Sr3Zn3Al2 [Cmcm]; DFT-r2SCAN; colour CIELAB (L*): 80; colour CIELAB (a*): 1; colour CIELAB (b*): 3; colour CIELAB (C*): 3
BaZrP<sub>2</sub> [R-3m, #166]; DFT-r2SCAN; volume: 25.0 Å³/atom
Hf<sub>2</sub>InP [R-3m, #166]; DFT-r2SCAN; reflectance (450 nm): 54 %; reflectance (550 nm): 55 %; reflectance (633 nm): 53 %; reflectance (650 nm): 54 %
Fe<sub>4</sub>ZnGaC<sub>2</sub> [P-6m2, #187]; DFT-r2SCAN; reflectance (450 nm): 52 %; reflectance (550 nm): 54 %; reflectance (633 nm): 54 %; reflectance (650 nm): 55 %
Ti4NbRh3 [P4/mmm]; DFT-r2SCAN; field gradient Vzz (Nb): 9.52 ×10²¹ V/m²; field gradient's asymmetry (Nb): 0.00; quadrupole coupling size (Nb): 73.6 MHz; highest NQR line (Nb): 12.3 MHz
HgCdTe<sub>2</sub> [Pnma, #62], (1 0 0)-oriented surface; r²SCAN+rVV10; surface energy: 0.20 J/m2
CrW<sub>2</sub>Se<sub>2</sub>S<sub>4</sub> [R3m, #160]; PBEsol+U (remark: signs depend on the cell's orientation); piezoelectric strain coefficient (d11): -6.3 pC/N; piezoelectric strain coefficient (d12): 4.8 pC/N; piezoelectric strain coefficient (d13): 2.3 pC/N; piezoelectric strain coefficient (d15): -0.4 pC/N; piezoelectric strain coefficient (d24): 0.7 pC/N; piezoelectric strain coefficient (d26): 5.8 pC/N
In<sub>2</sub>AlGaTe<sub>4</sub> [C2, #5]; DFT (LDA); energy of formation: -0.22 eV/atom
Ca3Au8Sn3 [C2/m]; DFT-r2SCAN; mean Bader basin volume (Ca): 14.3 Å³; mean Bader basin volume (Au): 25.1 Å³; mean Bader basin volume (Sn): 21.8 Å³
Co2FeGa [Fm-3m]; DFT-r2SCAN; energy of formation: -0.25 eV/atom; vs expt.: formation enthalpy -103 kJ/mol (at 298 K, by direct synthesis calorimetry)
B1 lithium chloride; HSEsol (remark: of the electrons alone, at long wavelengths); refractive index: 1.71; birefringence: 0.000; vs expt.: refractive index 1.662 (at 589.3 nm, immersion method)
Sc<sub>5</sub>Pd<sub>2</sub> [Ibam, #72]; DFT-r2SCAN; absorption of a small sphere in water (400 to 700 nm): 20 μm²/μm³; absorption of a small sphere in water (700 to 1350 nm): 5.5 μm²/μm³
Na<sub>2</sub>S·5H<sub>2</sub>O [Cmcm, #63]; r²SCAN+rVV10; rms displacement at 298 K (H, a): 0.203 Å; rms displacement at 298 K (H, b): 0.205 Å; rms displacement at 298 K (H, c): 0.186 Å; rms displacement at 298 K (S, a): 0.134 Å; rms displacement at 298 K (S, b): 0.134 Å; rms displacement at 298 K (S, c): 0.116 Å
Ge<sub>2</sub>TeSe [Pm, #6], p-type carriers; r²SCAN+SOC (remark: The undoped crystal's own electrons and holes change the coefficient by 10 μV/K or more up to 10¹⁸ per cm³ at 300 K, up to 10¹⁹ at 600 K and up to 10²⁰ at 900 K, and the second set's often at heavier doping and lower temperature too. Those values hang on the gap, and on giving electrons and holes the same relaxation time. r2SCAN usually makes a gap too narrow. HSE06 gives these bands a gap of 0.11 eV); Seebeck coefficient at 900 K (doping 1e+18 per cm³): 57 μV/K; Seebeck coefficient at 900 K (doping 1e+19 per cm³): 96 μV/K; Seebeck coefficient at 900 K (doping 1e+20 per cm³): 205 μV/K; Seebeck coefficient at 900 K (doping 1e+21 per cm³): 100 μV/K
CaPtSn [P-62m, #189], (10-10)-oriented surface, 12.7 Å thick; AM05; density of states within about 0.2 eV of the Fermi level: 0.491 states/eV per atom
La<sub>2</sub>Sb [I4/mmm, #139], (1 0 0)-oriented surface, 9.1 Å thick; DFT-r2SCAN; mean distance to the nearest neighbour: 3.258 Å; distance between the film's outermost nuclei: 7.483 Å; shortest distance between two atoms: 3.165 Å
Cd<sub>4</sub>Se<sub>3</sub>S [Pmn2<sub>1</sub>, #31], selenium self-interstitial; r²SCAN+rVV10 with HSE06 band edges; zero phonon line (electron capture at charge +1): 1.25 eV; relaxation energy (electron capture at charge +1): 0.37 eV; mean phonon energy (electron capture at charge +1): 18 meV; lower bound on the Huang Rhys factor (electron capture at charge +1): 20.6; classical barrier to nonradiative capture (electron capture at charge +1): 0.52 eV; emission peak if radiative (electron capture at charge +1): 0.88 eV
Mg<sub>3</sub>Al<sub>14</sub>O<sub>24</sub> [Cm, #8], p-type carriers; HSE06+SOC (remark: The holes are so heavy that they may hop rather than move in bands, which the calculation assumes); highest power factor over relaxation time (300 K): 3.9 ×10¹⁰ W/(m K² s); highest power factor over relaxation time (600 K): 3.4 ×10¹⁰ W/(m K² s); highest power factor over relaxation time (900 K): 3.0 ×10¹⁰ W/(m K² s)
Nb<sub>7</sub>Ni<sub>6</sub> mu phase; DFT-PBEsol; net moment: 0.00 μB/atom
C7H5NdO7S [P-1]; r²SCAN+rVV10; distance to the next valence band: 0.17 eV
BaMg<sub>3</sub>Zn [P2<sub>1</sub>/m, #11]; DFT-r2SCAN; permittivity at 633 nm (ε1): -13; permittivity at 633 nm (ε2): 17
La<sub>3</sub>Ni [Cmcm, #63]; DFT-r2SCAN; plasma frequency: 2.69 eV; rms Fermi velocity: 2.55 ×10⁵ m/s; resistivity times mean free path: 19.0 ×10⁻¹⁶ Ω m²; lowest plasma frequency: 2.34 eV; highest plasma frequency: 3.11 eV; resistivity times mean free path along best axis: 15.0 ×10⁻¹⁶ Ω m²
SrIn<sub>2</sub>Se<sub>2</sub>S<sub>2</sub> [Cccm, #66], conduction-band electrons; HSE06+SOC; Seebeck coefficient at 300 K (doping 1e+18 per cm³): -332 μV/K; Seebeck coefficient at 300 K (doping 1e+19 per cm³): -157 μV/K; Seebeck coefficient at 300 K (doping 1e+20 per cm³): -99 μV/K
K<sub>2</sub>CeErSe<sub>4</sub> [P2/m, #10]; r²SCAN+rVV10 shifted to the HSE06 gap (remark: 4f levels left out); onset of direct absorption at 1 per μm: 2.93 eV; computed onset above band gap: 0.15 eV; onset of direct absorption at 10 per μm: 4.94 eV; direct absorption at 589 nm: 0.00 per μm; efficiency of an ideal solar cell 0.5 μm thick by direct absorption: 3.6 %